Computed values

At the r²SCAN level, barium carbonate in Pmmn (at 300 K) shows an a-axis lattice thermal conductivity of 1.1 W/(m·K), a κL along b of 1.6 W/(m·K) and a c-axis phonon thermal conductivity kph of 1.6 W/(m·K). Experimentally, BaCO3 (Pnma) has a thermal conductivity of 2.3 W/(m K) (polycrystal, 99% dense, 308 K, steady state).
At the r²SCAN level, Y2Si4CN6 in P2_1/c (at 600 K) shows a κph of 2.1 W/(m·K), a phonon thermal conductivity of the isotopically pure crystal of 2.2 W/(m·K), a lattice contribution to the thermal conductivity with 100 nm grains of 2.0 W/(m·K), a lattice thermal diffusivity of 0.70 mm²/s, an isochoric heat capacity per unit volume of 3.06 MJ/(m³ K) and a mode-heat-capacity-weighted average anharmonic linewidth as a percentage of frequency of 3.0.
According to r²SCAN, manganese gallium selenide in I-42m (at 600 K) has an a-axis lattice thermal conductivity of 4.8 W/(m·K), a κL along b of 4.8 W/(m·K) and a c-axis phonon thermal conductivity kph of 2.8 W/(m·K).
According to r²SCAN, Cu2ZnSiTe2Se2 in Fmm2 (at 300 K) has an a-axis lattice thermal conductivity of 5.1 W/(m·K), a κL along b of 6.1 W/(m·K) and a c-axis phonon thermal conductivity kph of 5.1 W/(m·K).